Simulation summary

When HfTiPtSe6 (space group P3m1) is calculated with rVV10, the volume is 23.6 Å³ per atom.

When InPd$_3$ (space group Pm-3m) is calculated with mBEEF, the volume is 15.8 Å³ per atom.

When AlAgMn$_2$ (space group Fm-3m) is calculated with r²SCAN, the volume is 15.9 Å³ per atom.

When Cu$_4$SrAs$_2$ (space group P4$_2$/mnm) is calculated with r²SCAN, the volume is 16.3 Å³ per atom. In the lab, Cu4SrAs2 (R-3m) shows a volume of 17.08 Å³/atom (diffraction).

We ran r²SCAN on Y3Pd (space group Cmcm) and found that its volume is 28.1 Å³ per atom.

When VZr$_3$N (space group C2/m) is calculated with PET-OMat-S (machine-learned potential), the volume is 17.8 Å³ per atom.

We ran HSE06 on AuAg$_2$K$_3$As$_2$ (space group P2/c) and found that its volume is 28.4 Å³ per atom.

We ran PBEsol on AlGaPbSe$_4$ (space group P4/nbm) and found that its volume is 25.5 Å³ per atom.

When ZrTe3 (space group P21/m) is calculated with r2SCAN+rVV10, the volume is 29.5 Å³ per atom. When it is measured, the volume is 28.95 Å³/atom (293 K, diffraction).

When AgRb$_4$Cl$_6$ (space group P4/mnc) is calculated with r2SCAN+rVV10, the volume is 29.7 Å³ per atom.

We ran r²SCAN on Ga3RuDy (space group Pm-3m) and found that its volume is 17.3 Å³ per atom.

When V$_3$La$_2$NaK$_2$O$_{12}$ (space group C2/c) is calculated with r²SCAN, the volume is 15.8 Å³ per atom.

When Y$_4$AsTe$_3$ (space group Cmmm) is calculated with r2SCAN+rVV10, the volume is 28.0 Å³ per atom.

We ran PBE0 on PdLa$_8$Ba$_3$F$_{32}$ (space group P1) and found that its volume is 14.8 Å³ per atom.

When AlPt$_2$MgBa (space group I-4m2) is calculated with r²SCAN, the volume is 21.8 Å³ per atom.

When SnK$_6$F$_{12}$ (space group R-3) is calculated with r²SCAN, the volume is 19.1 Å³ per atom.